Calculated properties

formula; space group; system; theory; remark; result; experiment
InMgPdRu; F-43m; biaxial ε∥ = -0.8%, (111) plane; DFT-r2SCAN; -; "density of states within about 0.2 eV of the Fermi level 0.392 states/eV per atom; mean Fermi velocity 6.017 10⁵ m/s; energy relative to the unstrained cell 1.907 meV/atom; mean in-plane stress, positive in tension -2.440 GPa"; -
Ni5GeS2; I4/mmm; -; r²SCAN+rVV10; -; "shear modulus 44.7 GPa; Young's modulus 110 GPa; Poisson ratio 0.23; density 6.67 g/cm³; hydrostatic bulk modulus 58.2 GPa; universal anisotropy index 1.9"; -
W5S8; C2/m; -; DFT (LDA); -; density of states within about 0.4 eV of the Fermi level 0.520 states/eV per atom; -
Cd4H2O5; P-3m1; -; r²SCAN+D4; -; "density 7.03 g/cm³; energy above competing phases 14 meV/atom"; -
YPd2Zn4; P42/mnm; -; DFT-r2SCAN; -; "reflectance (450 nm) 52 %; reflectance (550 nm) 57 %; reflectance (633 nm) 63 %; reflectance (650 nm) 63 %"; -
Au8MgPd6; R-3; -; DFT-r2SCAN; -; "plasma frequency 4.26 eV; rms Fermi velocity 6.26 ×10⁵ m/s; resistivity times mean free path 17.9 ×10⁻¹⁶ Ω m²; lowest plasma frequency 3.99 eV; highest plasma frequency 4.38 eV; resistivity times mean free path along best axis 16.9 ×10⁻¹⁶ Ω m²"; -
HfZr3BN3; Pm-3m; -; DFT-r2SCAN; -; "nearest neighbours (Hf–N) 2.32 Å; nearest neighbours (Zr–B) 2.32 Å"; -
AgCuSn; Cc; in the AgCuAl lattice; DFT-PBEsol; -; "electron-phonon coupling constant λ 0.252; electrons' mean free path at 300 K 16.77 nm"; -
Ca2CdI6; P-31m; two-dimensional structure, layer count 2; DFT (LDA); -; surface ionization energy 6.8 eV; -
OOsSc3; Cmcm; -; DFT-r2SCAN; -; formation energy -1.5 eV per atom; -
Fe2Rh3Cu; P4/mmm; -; DFT-r2SCAN; -; "unscreened plasma energy of free electrons 5.18 eV; least unscreened plasma energy over polarisations 4.96 eV; sunlight absorbed by an opaque piece 39 %; daylight through a 10 nm film 14 %; width of hyperbolic range 0.00 eV; mean interband ε2 from 800 to 2500 nm 26"; -
C2CdNiO6; R-3; biaxial ε∥ = -1%, (0001) plane; DFT (LDA); -; net magnetic moment 0.2 μB per atom; -
Hg2Mg3Se5; I-4m2; -; DFT-r2SCAN; -; "electronic permittivity 6.35; lowest optical vibration at Γ 17 cm⁻¹; highest vibration at Γ, with the longitudinal shift 325 cm⁻¹"; -
BaO11Ta2V2; R-3m; -; DFT-r2SCAN; -; formation energy -3.0 eV per atom; -
NaCdIrCl6; P-31c; -; r²SCAN+rVV10; -; "energy above hull 13 meV/atom; cohesive energy 3.28 eV/atom; density 4.26 g/cm³; formation energy with spin-orbit coupling -1.288 eV/atom"; -
O17Pb15Ti; Pmm2; -; DFT-r2SCAN; -; formation energy -1.4 eV per atom; -
AlMnO5Si; Pnnm; -; r²SCAN+U; -; distance to the next valence band of its spin 0.32 eV; -
As2In4NP; R3m; under uniaxial strain of +2% in the [1-100] direction; SevenNet-0 (machine-learned potential); without LO-TO splitting; highest zone-center phonon frequency 462 cm⁻¹; -
BiBr2Cl; C2/m; -; r²SCAN+rVV10; -; formation energy -0.9 eV per atom; -
Hf3ZrNb8; R3m; -; DFT-r2SCAN; -; site moments (Zr) 0.15 μB; -
B2CoMn; Pmc2_1; -; DFT-r2SCAN; -; "interband ε2 (0.5 eV) 39; interband ε2 (0.75 eV) 36; interband ε2 (1 eV) 38; interband ε2 (1.25 eV) 37; interband ε2 (1.5 eV) 34; interband ε2 (2 eV) 25"; -
MgMnTe2; R3m; -; r²SCAN with spin–orbit coupling; -; "magnetic anisotropy constant 0.013 MJ/m³; magnetic anisotropy energy 0.011 meV per magnetic atom"; -
orthorhombic perovskite scandium orthoaluminate; -; -; r²SCAN, at 300 K with vibrations; -; volume 9 Å³ per atom; volume 9.30 Å³/atom (diffraction)
Ga3Ti; Pm-3m; in the TiAl3 lattice; DFT-r2SCAN; -; "mean distance to the nearest neighbour 2.797 Å; mean distance from the Ga site to its 12 nearest neighbours 2.797 Å"; -
WO3(001)/SeO2(100) heterointerface; -; -; r²SCAN+rVV10 with HSE06 band edges; -; "valence offset (film less substrate) 0.330 eV; conduction offset (film less substrate) -3.02 eV"; -
Cu2MgY; Fm-3m; -; DFT-HSE06; -; formation energy -0.2 eV per atom; -
Co3O12ScSr6; P1; -; r²SCAN+U; -; computed least direct gap 1.68 eV; -
F5FrPd2; Imma; -; DFT-r2SCAN; -; "electrons per atom (filled shells, Pd 4d) 8.4; band centre from the valence band top (filled shells, Pd 4d) -2.24 eV; electrons per atom (filled shells, F 2p) 5.6; band centre from the valence band top (filled shells, F 2p) -4.76 eV"; -
InBr3; C2/m; -; revPBE+D3; -; computed least direct gap 2.55 eV; -
thallium cobalt trichloride; P6_3/mmc; 90° spiral magnetic order; DFT-HSE06; -; largest spin moment on one atom 2.624 μB; -
Cu2HgGeS4(110)/MgO(100) heterointerface; -; -; r²SCAN+rVV10 with HSE06 band edges; -; "valence offset (film less substrate) 1.09 eV; conduction offset (film less substrate) -4.52 eV"; -
SrCu2Ga; R-3m; -; DFT-r2SCAN; -; "shear modulus 28 GPa; Young's modulus 73 GPa"; -